DFT results

Within r2SCAN+rVV10, PbS (100) on Dy2O3 (110) is found to have a work of interfacial separation of 0.820 J/m^2, a shortest nearest-neighbor distance across the interface of 2.25 Å and an interface dipole (ID) of 0.989 eV.
Within r2SCAN + spin-orbit coupling, negative charge carriers (e⁻) in monoclinic BaSrGaGeN [P2_1/m, #11] (remark: The undoped crystal's own electrons and holes change the coefficient by 10 μV/K or more up to 10¹⁹ per cm³ at 300 K, up to 10²⁰ at 600 K and up to 10²⁰ at 900 K, and the second set's often at heavier doping and lower temperature too. Those values, of which some even have their sign reversed, hang on the gap, and on giving electrons and holes the same relaxation time. r2SCAN usually makes a gap too narrow. HSE06 gives these bands a gap of 0.37 eV) is found to have a (S²σ/τ)_max at room temperature of 7.7 ×10¹⁰ W/(m K² s), a (S²σ/τ)_max at T = 600 K of 19 ×10¹⁰ W/(m K² s) and a (S²σ/τ)_max at T = 900 K of 28 ×10¹⁰ W/(m K² s).
Within r2SCAN+U, Na3Co2SbO6 [C2/m] (remark: without LO-TO splitting) is found to have a highest phonon wavenumber at q = 0 (without LO–TO splitting) of 612 cm⁻¹.
Cd4Se3Te [Pmmm] was studied in optB88-vdW, where its DOS within ~0.2 eV of EF equals 0.310 states/eV per atom.
Within r²SCAN, LaSe2F [Cm] is found to have a La 5d orbital occupancy per atom of 1.3, a barycentre of the filled part of the La 5d band referenced to the valence band edge Ev of -3.75 eV, a La 4f orbital occupancy per atom of 0.2, a barycentre of the filled part of the La 4f band referenced to the valence band edge Ev of -3.07 eV, a Se 4p orbital occupancy per atom of 4.3 and a barycentre of the filled part of the Se 4p band referenced to the valence band edge Ev of -2.67 eV.
The (110) surface of orthorhombic zirconium tantalum gallium carbide (Zr3Ta2Ga3C) [Cmcm, #63] was studied in r²SCAN, where its surface energy γ equals 1.8 J/m^2.
trigonal cesium calcium manganese iodide (Cs2CaMnI6) [P-3m1, #164] was studied in r2SCAN+U+rVV10, where its conduction-band effective mass equals 2.40 m₀.
orthorhombic GeSnC [F222, #22] was studied in PET-OMat-S (machine-learned potential), where its volume per atom equals 19 Å³ per atom.
Within HSE, CdZn3O4 [P-4m2] (-0.5% uniaxial strain along [001]) is found to have an average transverse strain of 0.225 %.
monoclinic Hf6C2ON3 [C2/m, #12] was studied in r²SCAN, where its theoretical energy band gap equals 0.0 eV.
Within r2SCAN with HSE06 band edges, a F_O center in monoclinic CdPtGeO5 [C2/c, #15] (atomic position 4e: 0, 0.09, 0.25) is found to have a free-to-bound emission linewidth at room temperature (hole capture in charge state 0) of 0.49 eV.
LaOH [R-3m] was studied in r2SCAN+D3(BJ), where its formation energy per atom equals -2.4 eV/atom.
Zn (0001) on Cu (100), lattice match 3 was studied in r2SCAN+rVV10, where its work of interfacial separation equals 2.27 J/m^2, its shortest nearest-neighbor distance across the interface equals 2.43 Å and its ΔΦ (Zn relative to Cu) equals -0.363 eV.
A Lu_Cd center in cubic cadmium oxide (CdO) [Fm-3m, #225] (site fraction 1/16) was studied in r²SCAN, where its DOS within ~0.4 eV of EF equals 0.038 states/eV per atom.
cubic magnesium silver phosphide (MgAgP) [F-43m, #216] (carriers: electrons) was studied in HSE, where its min[E_CB2(k) − E_CB1(k)] for k near the CBM (HSE06, up to 5 eV) equals 2.92 eV.
Within r²SCAN, BiOSe [I4/mmm] is found to have an average Bader charge of Bi of 1.75 e, an average Bader charge of O of -1.23 e and an average Bader charge of Se of -0.52 e.
monoclinic cesium plutonium oxide (Cs2Pu2O7) [C2/m, #12] was studied in r2SCAN shifted to the HSE06 gap, where its refractive index at 589 nm normal to the ab plane equals 2.08, its refractive index at 589 nm for light polarized along b equals 2.29 and its refractive index na at 589 nm equals 2.46.
The (11-1) surface of monoclinic titanium niobium oxide (Ti5NbO12) [C2/m, #12] (top layer 3 O, then 3 Ti) was studied in r²SCAN, where its work function equals 5.3 eV.
Within GGA-PBEsol, an Ag_Pd center in tetragonal barium palladium rhodium germanide (BaPdRhGe2) [I-4m2, #119] (site fraction 1/5) is found to have a DOS within ~0.4 eV of EF of 0.658 states/eV per atom.
Within r2SCAN with HSE06 band edges, Zn on S's site in MgZnS2 [P-4m2] (in the growth that favours it most) (remark: further charges may be stable) is found to have an energy of defect formation with the Fermi level at the gap centre of 2.75 eV.
Experimentally, AgCrP2S6 (P2/c) has an optical gap of 1.32 eV (300 K, absorption onset from transmission and reflection). Within HSE, rhombohedral AgCrP2S6 [R3, #146] is found to have a theoretical energy band gap of 2.1 eV.
Fm-3m InTe(100) on P-4m2 AlInP2(100) [zincblende (110)] was studied in r2SCAN+rVV10 with HSE06 band edges (remark: this method failed a lab check: a barrier's change between two metals on one substrate), where its electron barrier height equals 1.06 eV and its hole barrier height equals 1.13 eV.
monoclinic Rh-Ir-Zn compound Rh4Ir3Zn [C2/m, #12] was studied in r²SCAN (remark: metallic, and in good metals electrons carry most of the heat), where its ratio of bulk modulus to shear modulus equals 1.87, its speed of longitudinal sound waves equals 5.61 km/s, its shear-wave speed cs equals 3.13 km/s, its average acoustic velocity equals 3.49 km/s, its Debye temperature equals 433 K and its minimum phonon thermal conductivity equals 1.1 W/m·K.
Within r²SCAN, Zr4AuGa [P4/mcc] is found to have an unscreened plasma energy of the conduction electrons of 2.98 eV, a lowest principal unscreened plasma frequency of 2.40 eV, a lowest plasmon energy of 15.72 eV, a plasmonic FOM (−Re ε/Im ε) at 633 nm of 0.17, a solar absorptance αs (opaque) of 39 % and a daylight transmittance of a 10 nm film of 26 %.
rhombohedral rubidium lithium indium chloride (RbLi2InCl6) [R-3, #148] was studied in r2SCAN+rVV10, where its me* (DOS) equals 0.89 m₀, its conduction band effective density of states Nc at room temperature equals 2.1e+19 per cm³, its spacing of the two lowest CBs equals 2.11 eV, its mh* equals 2.4 m₀, its m*_DOS,h equals 14 m₀ and its effective density of states at the valence band edge at room temperature equals 1.3e+21 per cm³.
Within GGA-PBEsol, Ga4AlP2Sb3 [R3m] is found to have a volume per atom of 25 Å³ per atom.
Within HSE, rhombohedral copper indium gallium oxide (Cu2InGaO4) [R-3m, #166] (m/n superlattice, m = 2, n = 2) is found to have a crystal density of 6.315 g/cm3, an average nearest-neighbor distance of 1.908 Å, a lattice parameter a of 3.143 Å, a c-axis lattice parameter of 69.25 Å, an avg. distance from In to its 6 NNs of 2.139 Å and an avg. distance from Ga to its 6 NNs of 2.047 Å.
triclinic Cu-Au-Ga compound Cu8Au2Ga [P-1, #2] was studied in r²SCAN, where its N(EF) equals 0.29 per eV per atom.
LiTlCrO4 [P63] was studied in r2SCAN shifted to the HSE06 gap, where its n∞ equals 2.06, its clamped-ion dielectric permittivity ε(∞) equals 4.25, its refractive index n (λ = 589 nm) equals 2.16, its long-wavelength refractive-index anisotropy equals 0.017, its birefringence value (Δn) at λ = 589 nm equals 0.022 and its Abbe number equals 14.
Within MACE-MPA-0 (machine-learned potential), orthorhombic potassium barium ruthenium oxide (KBaRu2O6) [Pmmm, #47] (remark: without LO-TO splitting) is found to have a highest phonon wavenumber at q = 0 (without LO–TO splitting) of 601 cm⁻¹.
Within r2SCAN + spin-orbit coupling, holes in SrAu2GeSe4 [I222] (remark: The undoped crystal's own electrons and holes change the coefficient by 10 μV/K or more up to 10¹⁸ per cm³ at 900 K, and the second set's often at heavier doping and lower temperature too. Those values hang on the gap, and on giving electrons and holes the same relaxation time. r2SCAN usually makes a gap too narrow. HSE06 gives these bands a gap of 1.11 eV) is found to have a Seebeck coefficient S at T = 900 K and doping concentration 1e+18 cm⁻³ of 278 μV K⁻¹, a Seebeck coefficient S at T = 900 K and doping concentration 1e+19 cm⁻³ of 368 μV K⁻¹, a Seebeck coefficient S at T = 900 K and doping concentration 1e+20 cm⁻³ of 186 μV K⁻¹ and a Seebeck coefficient S at T = 900 K and doping concentration 1e+21 cm⁻³ of 45 μV K⁻¹.
monoclinic bismuth zinc chloride (BiZnCl5) [C2/c, #15] was studied in r2SCAN+rVV10, where its magnitude of the Zn quadrupole coupling constant equals 6.18 MHz and its max. NQR freq. (Zn) equals 1.81 MHz.